compound, space group, case, theory, remark, result, experiment
La₃Ni₂In₇ intermetallic, "Cmmm, No. 65", -, r²SCAN with the coupling to phonons, -, Sommerfeld constant from r2SCAN with any spin-orbit coupling correction included 25.55 mJ/(mol K²), -
ordered GeSe₀.₅S₀.₅(101), "P2₁/m, No. 11", "outermost layer Ge, subsurface Ge, from the bulk band edges", r²SCAN+rVV10, -, surface ionization potential 5.05 eV, "GeSe0.5S0.5 (alloy, Pnma): surface ionisation energy 5.6 eV (XPS)"
Rb₃Ce(AsO₄)₂, "P-3m1, No. 164", -, HSE06, -, calculated energy band gap 3.79 eV, -
scheelite strontium tungstate, -, W_Sr, r²SCAN with HSE06 band edges, -, N_unpaired (q = +4) 0.00; N_unpaired (q = +3) 1; N_unpaired (q = +2) 2; N_unpaired (q = +1) 3; N_unpaired (q = 0) 0.00; N_unpaired (q = -1) 1, -
Sc₂O₂Se, "P-3m1, No. 164", -, PBEsol, -, Debye temperature from elastic constants 545.3 K, -
In₀.₉₃₇₅Ga₀.₀₆₂₅As₀.₉₃₇₅Sb₀.₀₆₂₅/In₀.₆₂₅Al₀.₂₅Ga₀.₁₂₅As₀.₇₅Sb₀.₂₅ heterojunction on InAs(001), -, -, HSE06 + SOC, -, valence-band offset (In₀.₉₃₇₅Ga₀.₀₆₂₅As₀.₉₃₇₅Sb₀.₀₆₂₅ minus In₀.₆₂₅Al₀.₂₅Ga₀.₁₂₅As₀.₇₅Sb₀.₂₅) -0.0646 eV; calculated bandgap of In₀.₉₃₇₅Ga₀.₀₆₂₅As₀.₉₃₇₅Sb₀.₀₆₂₅ 0.202 eV, -
scandium cobalt silicide Sc₃Co₂Si₃, "Cmcm, No. 63", -, r2SCAN, -, Fermi-level DOS projected onto Sc 3d orbitals (per eV per Sc atom) 0.42; Fermi-level DOS projected onto Co 3d orbitals (per eV per Co atom) 0.58; Fermi-level DOS projected onto Si 3p orbitals (per eV per Si atom) 0.17, -
A15 tungsten, -, uniaxial strain ∥ [110]: +1%, r2SCAN, -, lowest zone-center optical phonon frequency (negative if imaginary) 98.98 1/cm, -
Na4IrO4, I4/m, -, r2SCAN, -, ρ 4.87 g/cm³; energy above the lowest-energy combination of other phases -36 meV per atom; E_coh per atom 3.97 eV per atom, -
yttrium magnesium hafnium oxide Y₂MgHfO₆, "R3, No. 146", -, r2SCAN, -, elastic tensor component C15 4.6 GPa, -
GaAlTe2, P-6m2, -, HSE06+D3, -, calculated Eg (direct) 1.847 eV, -
SrTiO3, Imma, holes, r²SCAN + SOC, -, highest power factor normalised by the relaxation time at 300 K 37 ×10¹⁰ W/(m K² s); highest power factor normalised by the relaxation time at 600 K 69 ×10¹⁰ W/(m K² s); highest power factor normalised by the relaxation time at 900 K 90 ×10¹⁰ W/(m K² s), -
P63/mmc PdTe(0001) on Fm-3m ZrO2(111), -, -, r²SCAN+rVV10, this method failed a lab check: work of separation, work per unit area to separate the interface into two free surfaces 0.06 J m⁻², -
zirconium oxide Zr₂O, "P4₂/mnm, No. 136", -, r2SCAN, -, volume per atom 16.0 Å3/atom, -
Sc₅FeZn₄ intermetallic, "P4/mmm, No. 123", "(110) surface plane, 6.8 Å thick layer", r2SCAN, doubtful, WF 3.93 eV, -
ordered Cs₀.₅K₀.₅CdCl₂Br, "I4/mmm, No. 139", -, PET-OMat-S (machine-learned potential), -, Debye temperature from elastic constants 183.8 K, -
ordered Ge₀.₅SiSn₀.₅C, "P6₃mc, No. 186", "As_Sn, 1/8 substitution", r²SCAN+SOC, -, ΔE_sub 1.48 eV, -
SrPtAl intermetallic, "Pnma, No. 62", -, r2SCAN, -, heat of formation -0.89 eV per atom, -
zirconium niobium boride Zr₂NbB₆, "P6/mmm, No. 191", -, r2SCAN, -, N(E) within ~0.2 eV of EF 0.207 states/eV per atom, -
rubidium uranium neptunium selenide Rb₃UNp₂Se₆, "C2/m, No. 12", -, HSE06, -, calculated smallest direct gap 1.06 eV, -
Pb₂CdSeTe₂, "P3m1, No. 156", "Cd_Te⁰ (next to 6 Pb), supercell size: 24 atoms", HSE06, -, calculated width of the largest electronic gap close to EF 0.490 eV; calculated highest occupied to lowest unoccupied eigenvalue gap 0.000 eV, -
ordered Cd₀.₅Zn₀.₅Te₀.₅Se₀.₅, "R3m, No. 160", -, r²SCAN+rVV10, -, ρ 5.65 g/cm³; energy above the lowest-energy combination of other phases 32 meV per atom; E_coh per atom 2.70 eV per atom, -
ordered Cd₀.₅Zn₀.₅Se(101), "I-42d, No. 122", "outermost layer a half-occupied layer of Se, subsurface Zn, from the bulk band edges", HSE06, -, surface ionization potential 6.82 eV, -
magnesium chromium vanadium oxide Mg₆CrVO₈, "P4/mmm, No. 123", "(001) surface plane, outermost layer MgCrO₂, subsurface Mg₂O₂", r2SCAN, -, WF 2.46 eV, -